First-principles data

Q: What does PBEsol+DMFT give for orthorhombic intermetallic MnGaAl3 in Imma, orthorhombic (under biaxial strain of +0.75% in the (001) plane)?
A: The Sommerfeld coefficient is 11.950 mJ/(mol K²).

Q: What does PBEsol+DMFT give for tetragonal Mo3GeSi2 in P4/mmm, tetragonal?
A: The Sommerfeld coefficient is 21.582 mJ/(mol K²).

Q: What does PBEsol+DMFT give for Pb2RuTaO6 in P4/mmm (+2% biaxial strain in the (110) plane)?
A: The Sommerfeld coefficient is 25.97 mJ/(mol K²).

Task: estimate the PBEsol+DMFT result for orthorhombic intermetallic W2MoCo3 in Pmm2, orthorhombic (pressurized to 3 GPa).
Answer: Sommerfeld coefficient 20.028 mJ/(mol K²)

Q: What does PBEsol+DMFT give for monoclinic intermetallic RhAl3 in C2/c, monoclinic?
A: The Sommerfeld coefficient is 3.752 mJ/(mol K²).

Q: What does PBEsol+DMFT give for tetragonal intermetallic RuAl2 in I4/mmm, tetragonal (uniaxially strained by -2% along [110])?
A: The Sommerfeld coefficient is 0.528 mJ/(mol K²).

Task: estimate the PBEsol+DMFT result for cubic intermetallic IrCo2Ga in F-43m, cubic.
Answer: Sommerfeld coefficient 74.00 mJ/(mol K²)

Task: estimate the PBEsol+DMFT result for tetragonal intermetallic NbW2Re4 in I4mm, tetragonal.
Answer: Sommerfeld coefficient 13.034 mJ/(mol K²)

Task: estimate the PBEsol+DMFT result for Mo2CrS2Se4 in P3m1 (remark: not the ground state).
Answer: Sommerfeld coefficient 6.453 mJ/(mol K²)

Task: estimate the PBEsol+DMFT result for BaRuPb2O6 in R-3 (on the lattice of CaRuPb2O6).
Answer: Sommerfeld coefficient 39.91 mJ/(mol K²)

Q: What does PBEsol+DMFT give for orthorhombic intermetallic Al2Rh in Pmmm, orthorhombic?
A: The Sommerfeld coefficient is 1.971 mJ/(mol K²).

Task: estimate the PBEsol+DMFT result for rhombohedral Co3IrGeSi3 in R3, rhombohedral.
Answer: Sommerfeld coefficient 3.872 mJ/(mol K²)

Q: What does PBEsol+DMFT give for monoclinic intermetallic Co4PdPt3 in Cm, monoclinic (strained +0.75% in shear between [100] and [010])?
A: The Sommerfeld coefficient is 148.16 mJ/(mol K²).

Q: What does PBEsol+DMFT give for Cu8Co in I4/mmm?
A: The Sommerfeld coefficient is 48.402 mJ/(mol K²).

Q: What does PBEsol+DMFT give for Fe2AlB2 MAB phase?
A: The Sommerfeld coefficient is 26.935 mJ/(mol K²).

Task: estimate the PBEsol+DMFT result for tetragonal intermetallic TiCo8 in I4/mmm, tetragonal (ε = -2.4% along [001], all other strain components zero).
Answer: Sommerfeld coefficient 88.092 mJ/(mol K²)

Q: What does PBEsol+DMFT give for tetragonal zirconium molybdenum nickel germanide (ZrMoNi2Ge4) in P4mm, tetragonal?
A: The Sommerfeld coefficient is 17.496 mJ/(mol K²).

Task: estimate the PBEsol+DMFT result for orthorhombic intermetallic Lu2ZnNi2 in Immm, orthorhombic (uniaxially strained by -4.5% along [100]).
Answer: Sommerfeld coefficient 9.675 mJ/(mol K²)

Q: What does PBEsol+DMFT give for hexagonal intermetallic PtCoAl in P63/mmc, hexagonal?
A: The Sommerfeld coefficient is 11.130 mJ/(mol K²).

Task: estimate the PBEsol+DMFT result for tetragonal intermetallic Pt3Ni2In in P4/mmm, tetragonal (fixed Pt3Ni2Au cell).
Answer: Sommerfeld coefficient 43.902 mJ/(mol K²)

Q: What does PBEsol+DMFT give for orthorhombic barium copper oxide (Ba3Cu2O5) in Immm, orthorhombic?
A: The Sommerfeld coefficient is 5.99 mJ/(mol K²).

Q: What does PBEsol+DMFT give for A15 Nb3Sn in Pm-3n?
A: The Sommerfeld coefficient is 22.188 mJ/(mol K²).
When it is measured, the Sommerfeld coefficient is 54.8 mJ/(mol K²) (below 22 K, by relaxation calorimetry, on a polycrystal).

Q: What does PBEsol+DMFT give for Ti8Si2CN3 in Cm?
A: The Sommerfeld coefficient is 18.06 mJ/(mol K²).

Task: estimate the PBEsol+DMFT result for tetragonal intermetallic Ti3Au in P4/mmm, tetragonal (fixed Zr3Au cell).
Answer: Sommerfeld coefficient 19.948 mJ/(mol K²)